Simulation summary

When SnMnF$_6$ (space group Fm-3m) is calculated with r2SCAN+U, the gap slope with pressure is -60.4 meV/GPa, the calculated gap slope with log volume is 4.72 eV, the calculated least direct gap slope with log volume is 4.71 eV, the log moment slope with log volume is 0.04 and the hydrostatic bulk modulus is 78.0 GPa.
We ran r2SCAN on Ag$_3$Co(CN)$_6$ (silver cobalticyanide) (space group P-31m) and found that its gap slope with pressure is -234 meV/GPa, its calculated gap slope with log volume is 1.87 eV, its calculated least direct gap slope with log volume is 1.23 eV and its hydrostatic bulk modulus is 8.0 GPa. As measured, it has a bulk modulus of 6.5 GPa (295 K, high-pressure neutron powder diffraction).